Calculated properties

Task: estimate the r2SCAN result for Ga5 In1 Zn2 [#71].
Answer: Zn 3d projected DOS at the Fermi level (states/eV per Zn atom) 0.014, In 5s projected DOS at the Fermi level (states/eV per In atom) 0.12, In 5p projected DOS at the Fermi level (states/eV per In atom) 0.37, Ga 4s projected DOS at the Fermi level (states/eV per Ga atom) 0.12 and Ga 4p projected DOS at the Fermi level (states/eV per Ga atom) 0.25

Task: estimate the r2SCAN+SOC result for CaHgI2 [R-3m].
Answer: directional harmonic mean hole mass ⟨1/mh*⟩⁻¹ 2.415 m_0

Q: What does HSE06 give for the (11-2) surface of BaMg2Si2O7 [C2/c] (ending in Ba over BaO and 4 O, from the bulk band edges)?
A: The conduction band minimum below the vacuum level is 0.64 eV.

Q: What does r2SCAN give for Al3 La1 O7 Sr1 [#35]?
A: The frequency of the strongest Raman-active phonon is 593 cm-1, the percentage of the total Raman spectral area in the strongest line is 13, the absolute Raman scattering efficiency of the strongest line is 14 ×10⁻⁹ per cm per sr, the total Raman scattering efficiency S is 110 ×10⁻⁹ per cm per sr and the orientationally averaged clamped-ion permittivity is 3.10.

Q: What does PBEsol give for As1 Nb8 P7 [#35] (ε_biax = +0.8% in the (010) plane) (remark: without LO-TO splitting)?
A: The maximum zone-center phonon frequency (no LO-TO splitting) is 400 cm-1.

Task: estimate the r2SCAN result for La1 Li3 P2 [#164].
Answer: hole effective mass in the ab plane 1.2 m_0 and hole mass parallel to the c-axis 0.29 m_0

Q: What does r2SCAN give for inverse perovskite Sc₃InN?
A: The atomic volume is 17.7 Å3/atom.
When it is measured, the volume is 17.60 Å³/atom (diffraction).

Q: What does r2SCAN give for PdPt5Ga2 [Pbam]?
A: The ⟨V_Bader⟩(Pd) is 14.5 Å³, the ⟨V_Bader⟩(Pt) is 16.7 Å³ and the ⟨V_Bader⟩(Ga) is 10.5 Å³.

Task: estimate the r2SCAN+U result for Fe1 Mn11 O48 P12 [#6].
Answer: 11 component of the elastic stiffness tensor in Voigt notation 107 GPa, 12 component of the elastic stiffness tensor in Voigt notation -3.6 GPa, 13 component of the elastic stiffness tensor in Voigt notation 28.8 GPa, 22 component of the elastic stiffness tensor in Voigt notation 184 GPa, 23 component of the elastic stiffness tensor in Voigt notation -15.4 GPa and 33 component of the elastic stiffness tensor in Voigt notation 137 GPa

Q: What does r2SCAN+U give for SrCo3(P2O7)2 [P21/c]?
A: The TN is 11 K, the magnetic transition temperature (MFA) is 15 K, the Curie–Weiss θ is -2.7 K, the spin-wave bandwidth is 3.9 meV, the spin-wave velocity along the fastest direction is 0.98 km s⁻¹ and the lowest spin-wave speed c_min is 0.57 km s⁻¹.

Q: What does r2SCAN give for Cu2 O4 Zn1 [#156]?
A: The Bader partial charge averaged over Cu sites is 1.41 e, the Bader partial charge averaged over Zn sites is 1.38 e and the Bader partial charge averaged over O sites is -1.05 e.

Q: What does r2SCAN+rVV10 shifted to the HSE06 gap give for Cl4 F1 H3 Rb8 [#166]?
A: The long-wavelength limit of the optical refractive index n∞ is 1.56, the electronic dielectric constant is 2.45, the real part of the complex refractive index at 589 nm is 1.59, the optical birefringence (λ → ∞) is 0.005, the birefringence at a wavelength of 589 nm is 0.005 and the Vd is 33.